DFT results

## MgCoNi (space group Imma, No. 74)
r²SCAN results
ρ: 5.96 g/cm3
energy above the convex hull of competing phases: 31 meV/atom
cohesive energy (E_coh): 3.76 eV per atom
density of states at the Fermi level: 0.52 per eV per atom

## SrF₂(111) covered by Ag(001)
r2SCAN+rVV10 results
remark: this method failed a lab check: a work of adhesion's change between two substrates
separation work: 0.43 J m⁻²
work of adhesion (capped at twice the metal surface energy): 0.43 J m⁻²
Young's contact angle: 132 °

## Sr₂Pt₃AuGa₄ (space group C222, No. 21)
BEEF-vdW results
density of states within about 0.4 eV of the Fermi energy: 0.490 states/eV per atom

## BaIr₂In₉ (space group P6/mmm, No. 191), cadmium substitutional on indium (10-fold site), 1 out of 18
HSE06 results
energy of substitution: 0.08 eV

## zirconium triselenide (ZrSe₃) (space group P2₁/m, No. 11)
HSE06 results
calculated E_gap: 1.04 eV
experimental value: band gap 1.1 eV (single crystal, 295 K, optical absorption)

## tellurium dioxide (TeO₂) (space group Ima2, No. 46)
r²SCAN results
me* (DOS): 2.4 m_e
effective density of states in the conduction band at 300 K: 9.4e+19 cm⁻³
CB1–CB2 separation: 0.00 eV
hole effective mass mh*: 2.2 m_e
hole density-of-states effective mass: 7.4 m_e
effective density of states at the valence band edge at 300 K: 5e+20 cm⁻³

## Sc₃ON₂ (space group Immm, No. 71)
r²SCAN results
light transmittance τv of a 10 nm layer: 94 %
width of the hyperbolic region: 0.00 eV
mean imaginary part of the interband dielectric function from 800 to 2500 nm: 1.4

## In₂GeS₄ (space group Pnma, No. 62), sulfur-on-indium antisite, growth environment most conducive to this defect, lattice site 4c (0.07, 0.25, 0.1)
r2SCAN with HSE06 band edges results
remark: further charges may be stable
defect formation energy E^f for a mid-gap Fermi level: 2.86 eV

## Sr₃Ni₄In₄ (space group I4̄3m, No. 217), (110) surface plane, spin-unpolarized
r²SCAN results
work function Φ: 2.49 eV

## V2Co2Au (space group P4/mbm)
r²SCAN results
density of states at the Fermi level: 0.80 per eV per atom

## Cs₂NaErF₆ double perovskite
r²SCAN results
mean Bader charge on cesium atoms: 0.91 e
mean Bader charge on sodium atoms: 0.91 e
mean Bader charge on erbium atoms: 2.32 e
mean Bader charge on fluorine atoms: -0.84 e

## TiPN₃ (space group Amm2, No. 38), evaluated at temperature T = 600 K
r²SCAN results
phonon thermal conductivity (κph): 9.4 W/m-K
phonon thermal conductivity of the isotopically pure crystal: 9.5 W/m-K
lattice contribution to the thermal conductivity with 100 nm grains: 8.3 W/m-K
lattice thermal diffusivity: 3.4 mm²/s
volumetric heat capacity at constant volume: 2.79 MJ/(m³ K)
Cv-weighted anharmonic phonon linewidth as % of frequency: 3.7

## Mg₂Ta₂VO₈ (space group C2/c, No. 15)
r2SCAN+U results
size of the spin moment per vanadium atom with spin-orbit interaction included: 2.20 Bohr magnetons

## Ba₂ScGaTe₅ (space group Cmc2₁, No. 36)
r2SCAN+rVV10 results
me* (DOS): 0.41 m_e
effective density of states in the conduction band at 300 K: 6.5e+18 cm⁻³
CB1–CB2 separation: 0.28 eV
hole effective mass mh*: 0.85 m_e
hole density-of-states effective mass: 1.1 m_e
effective density of states at the valence band edge at 300 K: 2.8e+19 cm⁻³

## Ca2Ga2Al5 (space group P4/mmm)
r²SCAN results
formation energy: -0.26 eV per atom

## rutile tin dioxide (space group P4₂/mnm, No. 136), magnesium interstitial defect, under the most favorable growth conditions for the defect
r2SCAN with HSE06 band edges results
remark: further charges may be stable
defect formation energy E^f for a mid-gap Fermi level: -0.59 eV

## La4Cu3Zn (space group P4/mmm), at 8 GPa
PET-OMat-S (machine-learned potential) results
wavenumber of the lowest-lying optical phonon at the Brillouin zone centre (negative if imaginary): 43.65 1/cm

## Nb3Ru (space group Immm)
HISS results
density of states within about 0.2 eV of the Fermi energy: 0.448 states/eV per atom
Fermi-surface average of vF: 6.278 10⁵ m/s

## C₂H₈MnN₁₀ (space group P2₁, No. 4)
r2SCAN+rVV10 results
elastic modulus c11: 43.3 GPa
elastic modulus c12: 18.1 GPa
elastic modulus c13: 14.3 GPa
elastic modulus c22: 41.6 GPa
elastic modulus c23: 14.4 GPa
elastic modulus c33: 30.9 GPa

## HfV₃Ga₂C₂ (space group P3m1, No. 156)
rev-vdW-DF2 results
cell volume per atom: 13.0 A^3/atom

## NaAtBr₂ (space group R3̄m, No. 166)
r2SCAN+rVV10 results
VB1–VB2 splitting: 0.00 eV

## BeGeN₂ (space group Pna2₁, No. 33), missing beryllium atom
r2SCAN with HSE06 band edges results
remark: further charges may be stable
number of unpaired electrons in the +3 charge state: 1
number of unpaired electrons in the +2 charge state: 0.00
number of unpaired electrons in the +1 charge state: 3
number of unpaired electrons in the 0 charge state: 2
number of unpaired electrons in the -1 charge state: 1
number of unpaired electrons in the -2 charge state: 0.00

## suredaite (PbSnS₃), evaluated at temperature T = 300 K
r2SCAN+rVV10 results
median vg of heat-carrying phonons along the κ_max direction: 1.4 km s⁻¹
median relaxation time τ of the heat carriers in the direction of maximum thermal conductivity: 9.2 ps

## Ta₃Fe₂Cu (space group P4/mmm, No. 123)
PBEsol+DMFT results
largest persistent d-electron local moment in the paramagnet: 0.827 Bohr magnetons
maximum short-time (τ = 0) d-shell moment: 1.851 Bohr magnetons
quasiparticle mass renormalization: 1.979

## Mg3Cd3S4Se2 (space group P3m1)
PBEsol+D3 results
effective mass of electrons: 0.17 m_e

## CaScIn4O8 (space group R3m)
r²SCAN results
plasma frequency: 2.30 eV
rms band velocity at the Fermi level: 4.76 ×10⁵ m/s
bulk resistivity × electron mean free path: 45.8 ×10⁻¹⁶ Ω m²
minimum plasma frequency: 2.28 eV
largest principal value of ωp: 2.31 eV
product of resistivity and electron mean free path along the most favourable axis: 45.4 ×10⁻¹⁶ Ω m²

## hexagonal delafossite YCuO₂, missing yttrium atom
r2SCAN with HSE06 band edges results
remark: further charges may be stable
emission linewidth at 300 K for electron capture by the -2 charge state: 0.48 eV

## Y5Ir3 (space group P63/mcm), (10-12) surface
r²SCAN results
work function Φ: 3.07 eV

## SnSi₂O₆ (space group C2/c, No. 15)
r²SCAN results
specific isochoric heat capacity cv at T = 298 K: 0.527 J g⁻¹ K⁻¹

## titanium tritelluride (TiTe₃) (space group P4/mmm, No. 123)
revTPSS results
formation energy: -0.07 eV per atom

## Sr₃Zn₄Ge₄ (space group Immm, No. 71), (100) surface plane, terminated by Sr₃Zn₄Ge₄ over Sr₃Zn₄Ge₄
r²SCAN results
direction-averaged surface stress (tensile positive): 0.9 N/m

## CaLaCd (space group I4mm, No. 107)
vdW-DF-cx results
C13: 32.19 GPa
C33: 48.00 GPa
C44: 29.71 GPa
νH: 0.269
polycrystalline longitudinal sound velocity: 3.433 km s⁻¹
transverse acoustic velocity vT in polycrystalline form: 1.929 km s⁻¹